Compound; Symmetry; Theory; Result; experiment
La2OSe2; Pnma; r2SCAN+rVV10; "isochoric heat capacity (50 K) 42.5 J/(mol K); isochoric heat capacity (100 K) 81.0 J/(mol K); isochoric heat capacity (200 K) 108.0 J/(mol K); isochoric heat capacity (298 K) 116.5 J/(mol K); isochoric heat capacity (600 K) 122.5 J/(mol K); isochoric heat capacity (1000 K) 124.0 J/(mol K)"; -
Ti2O; Cmcm; r2SCAN; "energy above hull 49 meV/atom; cohesive energy 6.01 eV/atom; states at Fermi level 0.34 per eV per atom; unenhanced Sommerfeld coefficient 2.40 mJ/(mol K²); density 5.16 g/cm³"; Ti2O (hexagonal, P-3m1): density = 5 g/cm³ (X-ray density)
orthorhombic TaBiO4; -; r2SCAN; "volume at 300 K 13.95 Å³/atom; density at 300 K 9.01 g/cm³; static bulk modulus 105 GPa; bulk modulus at 0 K 103 GPa; bulk modulus at 300 K 102 GPa; heat capacity at constant pressure at 300 K 118.2 J/(mol K)"; "volume = 13.72 Å³/atom (diffraction); TaBiO4 (phase not stated): density = 9.149 g/cm³ (from XRD lattice parameters), heat capacity = 119.3 J/(mol K) (298.15 K)"
MnRh2As; Immm; r2SCAN; "energy above hull 105 meV/atom; cohesive energy 4.65 eV/atom; states at Fermi level 0.33 per eV per atom; unenhanced Sommerfeld coefficient 3.12 mJ/(mol K²); density 9.86 g/cm³"; -
Zn2Mg5Ba; Immm; r2SCAN; "energy above hull 5 meV/atom; cohesive energy 1.82 eV/atom; states at Fermi level 0.48 per eV per atom; unenhanced Sommerfeld coefficient 9.12 mJ/(mol K²); density 3.24 g/cm³"; -
Ga2Se2S; Cc; r2SCAN; "vibrational entropy (50 K) 21.0 J/(mol K); vibrational entropy (100 K) 60.5 J/(mol K); vibrational entropy (200 K) 124.5 J/(mol K); vibrational entropy (298 K) 168.5 J/(mol K); vibrational entropy (600 K) 252.0 J/(mol K); vibrational entropy (1000 K) 315.0 J/(mol K)"; -
VS3; P-1; PBEsol+DMFT; electronic heat capacity coefficient γ 15.636 mJ/(mol K²); -
SrCa3O4; Pm-3m; r2SCAN; "isochoric heat capacity (50 K) 19.2 J/(mol K); isochoric heat capacity (100 K) 77.6 J/(mol K); isochoric heat capacity (200 K) 146.4 J/(mol K); isochoric heat capacity (298 K) 172.0 J/(mol K); isochoric heat capacity (600 K) 192.0 J/(mol K); isochoric heat capacity (1000 K) 196.8 J/(mol K)"; -
W2Ca2SrBa3O12; P1; r2SCAN; "vibrational entropy (50 K) 54 J/(mol K); vibrational entropy (100 K) 160 J/(mol K); vibrational entropy (200 K) 354 J/(mol K); vibrational entropy (298 K) 504 J/(mol K); vibrational entropy (600 K) 812 J/(mol K); vibrational entropy (1000 K) 1058 J/(mol K)"; -
Au6Y2Si3; P-62m; r2SCAN; "energy above hull 0.0 meV/atom; cohesive energy 4.47 eV/atom; states at Fermi level 0.35 per eV per atom; unenhanced Sommerfeld coefficient 9.2 mJ/(mol K²); density 11.25 g/cm³; formation energy with spin-orbit coupling -0.611 eV/atom"; -
FeHfB4; Pbam; r2SCAN; "energy above hull 14 meV/atom; cohesive energy 6.57 eV/atom; states at Fermi level 0.25 per eV per atom; unenhanced Sommerfeld coefficient 3.54 mJ/(mol K²); density 8.91 g/cm³; formation energy with spin-orbit coupling -0.607 eV/atom"; -
Pr2Zr2O7; Fd-3m; r2SCAN; "isochoric heat capacity (50 K) 41 J/(mol K); isochoric heat capacity (100 K) 100 J/(mol K); isochoric heat capacity (200 K) 180 J/(mol K); isochoric heat capacity (298 K) 220 J/(mol K); isochoric heat capacity (600 K) 258 J/(mol K); isochoric heat capacity (1000 K) 268 J/(mol K)"; -